PBEsol predicts that Ni2Au (I4/mmm, #139) has a volume of 13 Å3/atom.

r²SCAN predicts that the (010) surface of InGa2P2Sb (Cm) (8.2 Å film) has a surface ionization potential of 5.3 eV.

r²SCAN gives CaNi9Zn2 (P4/mbm) a plasma frequency ω_p of 4.01 eV, a square root of the mean-square Fermi velocity of 3.55 ×10⁵ m/s, a figure of merit ρ_0λ of 15.0 ×10⁻¹⁶ Ω m², a lowest Drude plasma frequency of 3.42 eV, a max. plasma freq. of 4.97 eV and a best-axis ρλ of 8.88 ×10⁻¹⁶ Ω m².

r2SCAN shifted to the HSE06 gap gives orthorhombic-I HfO2 (Pbca, #61) a direct-transition absorption onset at α = 1 × 10⁴ cm⁻¹ of 6.18 eV, a calculated absorption onset relative to the band gap of 0.21 eV, a direct-transition absorption onset at α = 10 × 10⁴ cm⁻¹ of 6.74 eV, a direct absorption coefficient at 589 nm of 0.00 per μm and a limiting efficiency of a 0.5-micrometre-thick solar cell based on the direct absorption spectrum of 0.0 %.

r2SCAN+U+rVV10 gives KCuMn2Br8 (P-3, #147) a magnetisation μ_0M of 0.27 T and a P(E_F) of 100 %.

r²SCAN predicts that MgRh5Al6 (Immm, #71) has an EFG tensor eigenvalue V_zz for Mg of -0.22 ×10²¹ V/m², a (V_xx − V_yy)/V_zz at the Mg site of 0.56, an absolute value of eQV_zz/h at the magnesium nucleus of 1.06 MHz and a highest Mg NQR frequency of 0.301 MHz.

r²SCAN predicts that ZnTiGeO5 (C2/c, #15) has a volume of 12 Å3/atom.

r²SCAN predicts that the gallium nitride–a-Zn0.6Ba0.4O interface (remark: a learned potential made the glass) has a mass density of the insulator of 5.11 g/cc and an electronic dielectric constant of the gate insulator of 3.58.

r2SCAN+U gives Y2TiVO6 (P21/c, #14) (absolute temperature 300 K) a κ_lat of 5.5 W/(m·K), a lattice contribution to thermal conductivity in the isotopically pure limit of 5.5 W/(m·K), a lattice thermal conductivity κ_L for 100 nm grains of 3.6 W/(m·K), a thermal diffusivity of the lattice of 2.0 mm²/s, a C_V/V of 2.82 MJ/(m³ K) and a heat-capacity-weighted phonon–phonon linewidth in per cent of frequency of 2.2.

r²SCAN predicts that NaAcO2 (I41/amd, #141) has an energy separation between the two highest valence bands of 0.00 eV.

r2SCAN+U gives Li4Mn3Fe(BO3)4 (P1, #1) an EFG tensor eigenvalue V_zz for Fe of 16.6 ×10²¹ V/m² and a (V_xx − V_yy)/V_zz at the Fe site of 0.18.

HSE06 gives Sc4In3N7 (R3) a lattice parameter along the a axis of 8.523 Å and a unit-cell parameter c of 7.895 Å.

r²SCAN predicts that Ca2Rh2Sb (C2/c, #15) has a plasma frequency ω_p of 2.50 eV, a square root of the mean-square Fermi velocity of 4.67 ×10⁵ m/s, a figure of merit ρ_0λ of 39.9 ×10⁻¹⁶ Ω m², a lowest Drude plasma frequency of 1.68 eV, a max. plasma freq. of 3.45 eV and a best-axis ρλ of 24.1 ×10⁻¹⁶ Ω m².

PBEsol predicts that wurtzite Si0.5Ge0.5 (remark: without LO-TO splitting) has a maximum zone-center phonon frequency (no LO-TO splitting) of 404 cm⁻¹. When Si0.5Ge0.5 (diamond-type random alloy, Fd-3m) is measured, the highest zone-centre phonon is 490 cm⁻¹ (film, 300 K, Raman scattering).

r2SCAN+rVV10 with HSE06 band edges predicts that cubic magnesium selenide (100) on cubic lead titanate (100), coincidence cell 2 has a valence band step from PbTiO3 to MgSe of 1.58 eV and a conduction band step from PbTiO3 to MgSe of 1.41 eV.

r2SCAN+rVV10 gives IrF4 (P21/c) an E_hull of 32 meV per atom, a cohesive energy E_c of 3.79 eV/atom, a crystallographic density D_x of 7.42 g/cc, a SOC-corrected formation energy of -1.592 eV/atom and a binding energy per atom relative to free atoms (SOC included) of 3.67 eV/atom.

BLYP predicts that V2Fe3Pt3 (Pmmm, #47) (remark: doubtful) has an average DOS within approximately ±0.2 eV of the Fermi level of 0.678 states/eV per atom, a near-E_F spin polarization of -82.92 % and a highest spin moment of any atom of 2.492 μB.

HSE06 predicts that HgGa4P4Se (R3m) has a calculated smallest direct gap of 1.63 eV.

HSE06 predicts that an O interstitial in Ca6SnO8 (Fm-3m, #225) has a trap level E_t − E_v (−/2−) of 4.12 eV and a trap depth E_c − E_t (−/2−) of 0.79 eV.

HSE06 gives the (0 0 1) face of CuTi2O2(PO4)2 (P21/c, #14) (Ti-terminated, with O beneath, from the bulk band edges) a CBM depth below vacuum of 2.8 eV.

r²SCAN predicts that Mg2AuGa (P21/m) has an avg. Bader vol. (Mg) of 6.6 Å3, an avg. Bader vol. (Au) of 34.5 Å3 and an avg. Bader vol. (Ga) of 26.4 Å3.

r2SCAN+rVV10 with HSE06 band edges gives cubic calcium sulfide (100) on cubic aluminum phosphide (110) a valence band step from AlP to CaS of -0.414 eV and a conduction band step from AlP to CaS of 0.716 eV.

HSE06 gives tetragonal silver aluminum telluride (101) on tetragonal zinc tin antimonide (101), coincidence cell 2 (remark: this method missed its lab check) a valence band step from ZnSnSb2 to AgAlTe2 of -0.65 eV and a conduction band step from ZnSnSb2 to AgAlTe2 of 0.95 eV.

r²SCAN predicts that Ti3ZnIn (C2/m) has an elastic modulus c11 of 180 GPa, an elastic modulus c12 of 81.2 GPa, an elastic modulus c13 of 25.6 GPa, an elastic modulus c22 of 194 GPa, an elastic modulus c23 of 66.6 GPa and an elastic modulus c33 of 218 GPa.